DFT results

crystal, symmetry, case, measured, theory, remark, result
Al2S3, #109, -, "Al2S3 (α, P61): band gap 4.1 eV (300 K)", HSE06, -, computed minimum direct energy gap 4.263 eV; modulus of rigidity (Hill average) 21.36 GPa; E_VRH 52.84 GPa; C11 84.35 GPa; C12 11.67 GPa; C13 13.52 GPa
Al3Ga2PAs4, #44, -, -, PBEsol, -, modulus of rigidity (Hill average) 42.30 GPa; E_VRH 106.5 GPa; VRH Poisson's ratio 0.260; Vickers hardness H_V from an empirical formula 6.387 GPa; isotropic aggregate V_P 5.628 km s⁻¹
TcHICl6, #1, -, -, r2SCAN+rVV10, -, electron mass 18° off the [1−11] direction 11 m_e; electron mass 6° off the [110] direction 28 m_e
La3Bi2S, #71, -, -, r2SCAN, -, mass density 7.244 g/cc; average nearest-neighbor distance 3.155 Å; unit cell dimension a 4.519 Å; lattice constant b 6.470 Å; cell parameter along the c axis 13.59 Å; S-site bond length averaged over the 6 nearest neighbours 3.124 Å
hexagonal BN(0001) on α-GaF3(0001), -, -, -, r2SCAN+rVV10 with HSE06 band edges, -, valence-band edge of BN above that of GaF3 7.15 eV; conduction-band edge of BN above that of GaF3 4.91 eV
BaCa2SnBr8, #10, -, -, r2SCAN+rVV10, -, E_above_hull 63 meV per atom; E_coh 3.76 eV atom⁻¹; mass density 3.83 g/cc; formation energy with SOC -1.928 eV atom⁻¹
BaAl2(P2O7)2, #2, "Cl replacing O, Wyckoff 2i, x = 0.07, y = 0.68, z = 0.26, growth conditions giving the defect its lowest formation energy", -, r2SCAN with HSE06 band edges, -, "E_f(q = +1, E_F = E_VBM) -1.40 eV; E_f(q = 0, E_F = E_VBM) 3.18 eV; E_f(q = -1, E_F = E_VBM) 6.76 eV; E_f(q = -2, E_F = E_VBM) 14.35 eV; E_f(q = -3, E_F = E_VBM) 22.16 eV"
TiPtNiZn, #119, -, -, r2SCAN, "doubtful: the average over energy may be far from the value at the Fermi level itself, and can even change the other way", density of states within about 0.2 eV of the Fermi energy 0.436 states/eV per atom
Hf6NiP2, P-62m, -, -, r2SCAN, "metallic, and in good metals electrons carry most of the heat", "bulk modulus divided by modulus of rigidity 1.74; speed of longitudinal sound waves 4.67 km s⁻¹; transverse elastic wave velocity v_t 2.66 km s⁻¹; mean sound velocity v_m 2.96 km s⁻¹; Debye characteristic temperature 336 K; κ_L,min 0.81 W m⁻¹ K⁻¹"
quartz (SiO2), #154, interstitial Na atom, -, HSE06, the host may rearrange around Na_i(-1), net spin magnetic moment m_s at defect charge -1 0 μ_B
ZrAs2O6F2, #164, uniaxial strain ∥ [0001]: -1.2%, -, SevenNet-0+D3(BJ) (machine-learned potential), -, volume 16 Å³ per atom
LiDySn, P63mc, -, -, r2SCAN, -, avg. Im ε_inter for λ from 800 to 2500 nm 15
KAc4F13, #82, -, -, r2SCAN, -, formation energy per atom -4.4 eV atom⁻¹
Ag2NiPdO4, #10, at 600 kelvin, -, r2SCAN+U, -, phonon frequency at 50% of cumulative κ_lat (grain size 100 nm) 132 cm^-1; phonon frequency at 90% of cumulative κ_lat (grain size 100 nm) 252 cm^-1
Fe2Ni7, #162, -, -, EAM (force field), -, volume 11 Å³ per atom
MgCoO3, R-3, "(0001) surface, 4.5 Å film", -, r2SCAN, -, computed band gap 0.0 eV
Sr2MnGaTe5, #36, -, -, r2SCAN+rVV10, -, first-neighbor distance r(Ga–Te) 2.57 Å; first-neighbor distance r(Mn–Te) 2.75 Å; first-neighbor distance r(Sr–Te) 3.23 Å
PbCrO4, #141, -, PbCrO4 (P21/c): volume 14.62 Å³/atom (diffraction), r2SCAN+rVV10, -, volume 15 Å³ per atom
Ba2CeMoO6, I4/m, -, -, r2SCAN+U, -, barium electric field gradient (V_zz) -2.96 ×10²¹ V/m²; EFG asymmetry (Ba) 0.00; Ba NQCC (absolute value) 16.9 MHz; highest ν_NQR(Ba) 8.46 MHz; molybdenum electric field gradient (V_zz) -9.48 ×10²¹ V/m²; EFG asymmetry (Mo) 0.00
BaAgTeF, #129, negative charge carriers (e⁻), -, r2SCAN+SOC, -, Seebeck coefficient at 600 K and a carrier concentration of 1e+18 cm⁻³ -453 μV/K; Seebeck coefficient at 600 K and a carrier concentration of 1e+19 cm⁻³ -262 μV/K; Seebeck coefficient at 600 K and a carrier concentration of 1e+20 cm⁻³ -124 μV/K; Seebeck coefficient at 600 K and a carrier concentration of 1e+21 cm⁻³ -78 μV/K
ZnCoSnO4, Imma, -, -, HSE06, -, maximum absolute site-projected moment within Co spheres 2.62 μ_B
PbNb3S6, #193, -, -, r2SCAN, -, lead electric field gradient (V_zz) -7.05 ×10²¹ V/m²; EFG asymmetry (Pb) 0.00; sulfur electric field gradient (V_zz) 2.22 ×10²¹ V/m²; EFG asymmetry (S) 0.88; S NQCC (absolute value) 3.73 MHz; highest ν_NQR(S) 2.09 MHz
CuMgHg2GaTe5, #5, (0 1 0) surface plane, -, r2SCAN, -, surface energy 0.1 J m-2
Zn3Mo2O9, P21/m, "Cl on O's site, site 2e at 0.58 0.25 0.16, in the growth that favours it most", -, r2SCAN with HSE06 band edges, -, ΔH_f (E_F = E_VBM + E_g/2) 1.20 eV
SrSnTeO6, #149, "Sn monovacancy, at the allowed chemical potentials that minimize its formation energy", -, r2SCAN with HSE06 band edges, -, ΔH_f (E_F = E_VBM + E_g/2) 6.95 eV
Sb4Se3S3, #11, -, -, r2SCAN+rVV10, -, E_above_hull 1 meV per atom; E_coh 3.15 eV atom⁻¹; mass density 5.16 g/cc; formation energy with SOC -0.293 eV atom⁻¹
CaMg11Ag, #12, -, -, r2SCAN, -, silver 4d occupation number per atom 9.9; occupied Ag 4d band center relative to the Fermi level -5.29 eV
Pd6PtGa, P4/mmm, -, -, r2SCAN, -, gallium 4p occupation number per atom 2.0; occupied Ga 4p band center relative to the Fermi level -3.93 eV
Cr3CoN, #63, -, -, r2SCAN, -, N NQCC (absolute value) 0.242 MHz; highest ν_NQR(N) 0.211 MHz
pyrochlore Lu2V2O7, #227, -, -, r2SCAN+U, -, volume 11 Å³ per atom
RbSeO2F, #11, -, -, r2SCAN, -, average partial charge on rubidium by Bader partitioning 0.91 e; average partial charge on selenium by Bader partitioning 2.06 e; average partial charge on oxygen by Bader partitioning -1.13 e; average partial charge on fluorine by Bader partitioning -0.70 e
Tc2C, #194, -, -, r2SCAN, -, technetium 4d occupation number per atom 5.8; occupied Tc 4d band center relative to the Fermi level -3.18 eV; carbon 2p occupation number per atom 3.2; occupied C 2p band center relative to the Fermi level -4.84 eV